- Zr2Co in contact with InP(001): r2SCAN with HSE06 band edges (remark: this method failed its lab check) n-type Schottky barrier height 0.15 eV, p-type Schottky barrier height 1.19 eV
- Cs2RuO4 (Pnma): r2SCAN shifted to the HSE06 gap n_a(589 nm) 1.93, refractive index n_b at 589 nm 1.92, refractive index n in the crystallographic c direction at λ = 589 nm 1.89
- BaRh2(SeO3)4 (P2/c): r²SCAN atomic volume 14.5 Å³ per atom
- Pb(111) on Pt2Si(100) (ThH2 structure): r2SCAN+rVV10 interfacial cleavage energy 1.77 J m⁻², min(W_sep, 2γ_metal) 0.93 J m⁻², contact angle (CA) 0 deg, vertical distance across the interface 2.42 Å
- ordered Hg0.25Cd0.75Se (P-43m), point defect Se_Hg, in the growth environment that most promotes this defect: r2SCAN+rVV10 with HSE06 band edges formation energy ΔE_f with the Fermi level at the center of the bandgap 1.49 eV
- Nb6V3Ni3C2 (Imm2): r²SCAN formation energy from the elements -0.38 eV per atom
- InGeO3 (C2/c): r²SCAN (remark: has imaginary modes; without LO-TO splitting) highest-frequency Γ mode without LO–TO splitting 854 cm⁻¹
- CaMgCoH6 (F-43m): r²SCAN net magnetic moment μ 0.00 Bohr magnetons per atom
- SrAg2SnSi (I4mm): r²SCAN EFG V_zz (Sn) 1.27 ×10²¹ V/m², EFG asymmetry (Sn) 0.00, EFG V_zz (Si) 1.94 ×10²¹ V/m², EFG asymmetry (Si) 0.00
- Ba5P9 (Fdd2): r2SCAN+rVV10 reflectance at 450 nm 32 %, reflectance at 550 nm 31 %, reflectance at 633 nm 27 %, reflectance at 650 nm 27 %
- CsTlHI3 (Cmcm): r2SCAN+rVV10 Cs 5p electron count per atom (filled states) 6.0, occupied Cs 5p band center relative to the valence band maximum -7.94 eV, Tl 6s electron count per atom (filled states) 2.0, occupied Tl 6s band center relative to the valence band maximum -4.08 eV, Tl 6p electron count per atom (filled states) 0.9, H 1s electron count per atom (filled states) 0.7
- Mg2Pd3Cu3 (Pmmm): r²SCAN B_0 131 GPa
- Sr3AlHO4 (I4/mcm): r²SCAN B_0 93 GPa
- ZrN(100) [Fm-3m] on a SrO(100) [Fm-3m] substrate: r2SCAN+rVV10 with HSE06 band edges (remark: this method failed a lab check: a barrier's change between two metals on one substrate) n-type Schottky barrier height 0.593 eV, p-type Schottky barrier height 4.18 eV
- C10H13NO3 (P-1): r2SCAN+rVV10 shifted to the HSE06 gap direct optical absorption onset E_onset at 1 μm⁻¹ 3.43 eV, calculated absorption edge offset above E_g 0.03 eV, direct optical absorption onset E_onset at 10 μm⁻¹ 3.51 eV, direct absorption coefficient at 589 nm 0.00 per μm, photovoltaic efficiency limit of a 0.5 μm film from direct optical transitions 1.6 %
- C18H28CoN6O12 (P-1): r2SCAN+rVV10 E_hull 138 meV per atom, cohesive energy of the solid 4.71 eV per atom, mass density 1.67 g/cm^3
- KCd(NO2)3 (R3), electrons in the conduction band: r2SCAN + spin-orbit coupling (remark: The electrons are so heavy that they may hop rather than move in bands, which the calculation assumes) thermopower at 600 K for a doping level of 1e+18 cm⁻³ -864 uV/K, thermopower at 600 K for a doping level of 1e+19 cm⁻³ -665 uV/K, thermopower at 600 K for a doping level of 1e+20 cm⁻³ -467 uV/K, thermopower at 600 K for a doping level of 1e+21 cm⁻³ -267 uV/K
- Ba3La7Cr7Ti3O30 (P1): r2SCAN+U shifted to the HSE06 gap refractive index n_b at 589 nm 2.29, refractive index n for 589 nm light polarised almost normal to the a–b plane 2.30, index of refraction at 589 nm approximately perpendicular to the bc-plane 2.31
- C8H8Ag2CoN6O11 (P-1): r2SCAN+rVV10 net magnetic moment μ 0.00 Bohr magnetons per atom
- VS2 (P6_3mc): r2SCAN+rVV10 average Bader volume of V 8.6 Å3, average Bader volume of S 22.5 Å3
- La3MgCo8 (P3m1): r²SCAN net magnetic moment μ 0.00 Bohr magnetons per atom
- LaSe2 (P2_1/c), temperature: 600 K: r2SCAN+rVV10 ω at 50% κ_ph accumulation (100 nm grains) 55 cm⁻¹, ω at 90% κ_ph accumulation (100 nm grains) 128 cm⁻¹
- In2O3, V migration by the interstitial mechanism, bixbyite, charge +3, unpaired electrons: 2: r²SCAN (remark: this method missed its lab check) energy barrier for migration in three dimensions 1.69 eV
- Rb3NaW2O8 (P-3m1): r²SCAN atomic volume 18.5 Å³ per atom
- AgGa3As2Se2 (P-4m2): r²SCAN per-axis rms displacement of Ag atoms from equilibrium at 0 K 0.056 Å, per-axis rms displacement of Ga atoms from equilibrium at 0 K 0.044 Å, per-axis rms displacement of As atoms from equilibrium at 0 K 0.040 Å, per-axis rms displacement of Se atoms from equilibrium at 0 K 0.045 Å
- CaHfGe2O7 (C2): r²SCAN effective mass of holes in a direction inclined at 2° to [10−1] 1.4 mₑ, effective mass of holes in a direction inclined at 18° to [101] 6.7 mₑ, effective hole mass parallel to b 8.9 mₑ
- Ti2GaC MAX phase (P63/mmc), dilute P solute: r²SCAN (remark: it replaces Ga; with a chemical potential of -0.89 eV for the replaced atom) heat of solution ΔH_sol from the pure element -1.74 eV
- Na3Ag2Cl6 (R-3m): r2SCAN+rVV10 local magnetic moment on Ag 0.21 μ_B
- YPd4P2 (Cmmm): r²SCAN bandwidth of hyperbolic dispersion 0.00 eV, ⟨ε_2^inter⟩ (800–2500 nm) 35
- MnF3 (Pm-3m): GGA-PBEsol atomic volume 13.9 Å³ per atom; vs observed: MnF3 (C2/c): volume 12.55 Å³/atom (diffraction)
- PtC10N2H8Cl4 (P-1): r2SCAN+rVV10 E_hull 278 meV per atom, cohesive energy of the solid 4.82 eV per atom, mass density 2.66 g/cm^3, SOC-corrected formation energy -0.145 eV per atom
- Ca5(HAsO4)2(AsO4)2·4H2O (C2/c): r²SCAN r²SCAN energy gap without spin-orbit interaction 4.80 eV